| Compound | Space group | System | Functional | Remark | Result | measured |
|---|---|---|---|---|---|---|
| VAl3 | I4/mmm | on the lattice of NbAl3 | PBEsol | - | avg. NN distance rNN 2.703 Å; average distance from the V site to its 12 nearest neighbors 2.815 Å | - |
| PrB2C2 | P4/mbm, no. 127 | - | r²SCAN | 4f moments left out | net magnetization 0.00 μ_B/atom | - |
| Ca2ScAlO5 | Ima2 | - | PBE | - | ρ_calc 3.30 g cm⁻³; energy above the lowest-energy combination of other phases 39 meV per atom; cohesive energy 6.12 eV/atom | - |
| Ba2UO2Cl2F4 | C2/m | - | r²SCAN | - | formation energy per atom -3.53 eV/atom | - |
| Ho2AlSi2 | Immm, no. 71 | - | PBE | - | ρ_calc 6.82 g cm⁻³; energy above the lowest-energy combination of other phases -14 meV per atom; density of states at the Fermi level 0.51 per eV per atom | - |
| Ba4Ta2O9 | P-3m1, no. 164 | - | HSE06 | - | theoretical Eg^dir 4.95 eV | - |
| AlNbRu2 | P4/mmm | - | MACE-MPA-0 (machine-learned potential) | - | wavenumber of the lowest-lying optical phonon at the Brillouin zone centre (negative if imaginary) 151.8 1/cm | - |
| B3N2P | I-4m2, no. 119 | - | GFN1-xTB (tight binding) | - | volume per atom 7.8 Å3/atom | - |
| GaSeCl7 | R3m, no. 160 | - | r2SCAN+D4 | - | ρ_calc 2.38 g cm⁻³; energy above the lowest-energy combination of other phases 19 meV per atom | - |
| ZrNiAs | Pnma, no. 62 | - | r²SCAN | - | ρ_calc 8.13 g cm⁻³; energy above the lowest-energy combination of other phases 2 meV per atom; cohesive energy 5.36 eV/atom; density of states at the Fermi level 0.44 per eV per atom | - |
| SrAlSiH | P3m1, no. 156 | under biaxial strain of -1.5% in the (0001) plane | PBEsol | - | volume per atom 18.0 Å3/atom | - |
| Pd2AuInSn | P3m1, no. 156 | - | PBEsol | - | wavenumber of the lowest-lying optical phonon at the Brillouin zone centre (negative if imaginary) 64.68 1/cm; phonon-limited in-plane resistivity ρab at room temperature 13.85 micro-ohm cm; c-axis ρe-ph at room temperature 31.38 micro-ohm cm; electron-phonon coupling constant λ 0.524; conduction-electron mean free path at room temperature 7.292 nm | - |
| phoenicochroite (basic lead chromate) | - | - | G0W0 with the Bethe-Salpeter equation (from r2SCAN) | - | lowest direct excitonic transition energy from G₀W₀ and the Bethe–Salpeter equation 2.97 eV; theoretical exciton binding energy Eb accounted for in the optical band gap 0.68 eV | - |
| Nb3Au2 | I4/mmm | - | r²SCAN | - | formation energy per atom -0.19 eV/atom | - |
| NbVIr6 | Fm-3m, no. 225 | - | PBE | - | near-Fermi-level density of states (DOS, window half-width ≈ 0.4 eV) 0.585 states/eV per atom; Hill-averaged shear modulus GH 212.6 GPa; E_Hill 521.8 GPa; highest zone-center phonon frequency of the computed cell 217.2 1/cm; mixing energy relative to NbIr3 and VIr3 in the Pm-3m structure 17.52 meV per atom; VRH Poisson's ratio 0.227 | - |
| Cu2Sb-type diiron arsenide | - | - | r²SCAN | - | ρ_calc 7.93 g cm⁻³; cohesive energy 3.99 eV/atom | - |
| Ca3Cu2O4Br2 | I4/mmm, no. 139 | - | optB86b-vdW | - | volume per atom 15.8 Å3/atom | - |
| InSb3Se4Te2 | - | ultrathin sheet | HSE06@PBE | doubtful | electron affinity 4.61 eV | - |
| Cs2GeCl6 | Fm-3m | - | LDA | - | volume per atom 26.9 Å3/atom | volume = 29.56 Å³/atom (diffraction) |
| La2NiTiO6 | P21/c, no. 14 | - | PBE | - | ρ_calc 6.45 g cm⁻³; energy above the lowest-energy combination of other phases 53 meV per atom; cohesive energy 6.56 eV/atom | - |
| Cs2ZrAs2O6 | P-3m1, no. 164 | - | HSE06 | - | theoretical bandgap 4.38 eV | - |
| ordered Hg0.25Zn0.75Se0.5Te0.5 | Pmm2, no. 25 | under biaxial strain of +1% in the (001) plane | PBEsol | - | E(ε) − E(0) 0.819 meV per atom; average in-plane stress (σxx + σyy)/2 (tensile > 0) 0.595 GPa | - |
| Li2MgAu3 | P4/mmm, no. 123 | - | r²SCAN | - | ρ(300 K) for 8 nm × 8 nm wire from r2SCAN 14.1 micro-ohm cm | - |
| LiGe | I41/a, no. 88 | - | HSE06 | - | ρ_calc 3.87 g cm⁻³; energy above the lowest-energy combination of other phases -20 meV per atom | density = 3.75 g/cm³ |